Crystal & Symmetry & System & Functional & Result & measured \\
\hline
PaAu₂Tl & #225 & - & DFT-r2SCAN & cell volume per atom 21.9 Å³/atom & - \\
PtO & P42/mmc & compare: mixture & DFT-PBEsol & PBEsol equilibrium volume 12.68 Å³/atom; PBEsol formation energy -0.281 eV atom⁻¹ & volume 12.34 Å³/atom (diffraction), formation enthalpy -0.369 eV/atom (298 K) \\
cubic BAs & - & - & DFT-r2SCAN & theoretical smallest direct gap 3.455 eV & smallest direct gap 4.12 eV (zinc blende, 300 K, spectroscopic ellipsometry) \\
TiSnS3 & Pnma & - & DFT-PBEsol & total magnetic moment per atom 0.00 μB per atom & - \\
FeVO₄ & #62 & - & r²SCAN+U & theoretical direct gap Eg^dir 2.53 eV & FeVO4 (P-1): optical gap 2.1 eV \\
ScInGaN3 & P3m1 & - & DFT-PBEsol & lowest zone-centre optic mode frequency (negative when imaginary) 110.9 cm-1; direction-averaged optical dielectric constant 9.398; directionally averaged long-wavelength refractive index 3.066 & - \\
CsCuO & #62 & - & DFT-r2SCAN & theoretical band gap Eg 1.33 eV & - \\
NbTa₂ & #164 & on the lattice of NbMo2 & PET-OMAD-S (machine-learned potential) & lowest zone-centre optic mode frequency (negative when imaginary) 91.21 cm-1 & - \\
NaPd₂S₃ & #186 & - & r²SCAN+rVV10 & static relative permittivity 14.6 & - \\
Na₂CuF₄ & #14 & - & DFT-PBE & max. atomic moment 0.70 Bohr magnetons; magnetic polarization J 0.00 T; min(E_non-FM) − EFM 0.0 meV per magnetic atom & - \\
Zr3Al & Pm-3m & at 4 GPa & DFT-r2SCAN & bulk resistivity at room temperature 33.4 uOhm cm & Zr3Al (Pm-3m) at ambient pressure: resistivity 93 μΩ cm (293 K) \\
Ca(N₃)₂ & #12 & - & r²SCAN, of the electrons alone, at long wavelengths & refraction index 1.636; birefringence 0.530 & - \\
Rb₂CuTaS₄ & #22 & - & r²SCAN+rVV10 & cell volume per atom 27.4 Å³/atom & Rb2CuTaS4 (Fddd): volume 28.19 Å³/atom (diffraction) \\
TaZn₂ & #227 & - & DFT-PBEsol & electron-phonon coupling constant λ 0.249; conduction-electron mean free path at 300 K 8.428 nm & - \\
Zn-doped (10^19.8 cm⁻³) GaSb alloyed with 12% AlSb and grown at 700 °C with an anion share of 0 & - & - & r²SCAN & base-10 logarithm of the hole concentration per cm³ 19.88; acceptor ionization energy 0.0134 eV; log10 of the number of compensating elementary charges per cm³ 13.21; log10 of the solid solubility limit in atoms/cm³ 20.37; supersaturation expressed as a chemical potential difference -0.283 eV & - \\
TiWRuC & #186 & - & DFT (LDA) & cell volume per atom 12.2 Å³/atom & - \\
rhombohedral KNbO₃ & #160 & at 4 GPa & DFT-PBEsol & lowest zone-centre optic mode frequency (negative when imaginary) 165.4 cm-1; average lattice thermal conductivity at 300 K 9.401 W/m-K; phonon thermal conductivity κph in the plane normal to c at 300 K 9.347 W/m-K; lattice thermal conductivity parallel to c (300 K) 9.509 W/m-K; direction-averaged lattice contribution to the thermal conductivity at 300 K with every element isotopically pure 9.457 W/m-K & KNbO3 (orthorhombic, Amm2) at ambient pressure: thermal conductivity 4 W/(m K) \\
inverse perovskite Sr₃GeO & #62 & - & DFT-HSE06 & cell volume per atom 25.8 Å³/atom & volume 25.73 Å³/atom (diffraction) \\
BiCl₃ & #71 & - & r²SCAN+D4 & formation energy from the elements -1.17 eV atom⁻¹ & BiCl3 (phase not stated): formation enthalpy -379 kJ/mol (298 K) \\
Rb₂AgAlC₆ & #25 & - & DFT-r2SCAN & electronic contribution to the dielectric constant from r2SCAN 3.11 & - \\
SrRh₂ & #227 & - & DFT-r2SCAN & total magnetic moment per atom 0.17 μB per atom & - \\
Ti2InC & P63/mmc & at 7.5 GPa & DFT-PBEsol & volume change -4.704 % & - \\
Li₂CaMgN₂ & #11 & - & DFT-r2SCAN & density 2.41 g/cc; signed distance to the hull of all other phases (positive above) 37 meV atom⁻¹; cohesive energy per atom 3.50 eV atom⁻¹ & - \\
Sc₂Pt₃Si₂ & #55 & - & DFT-r2SCAN & root mean square Fermi velocity 3.59 10⁵ m/s & - \\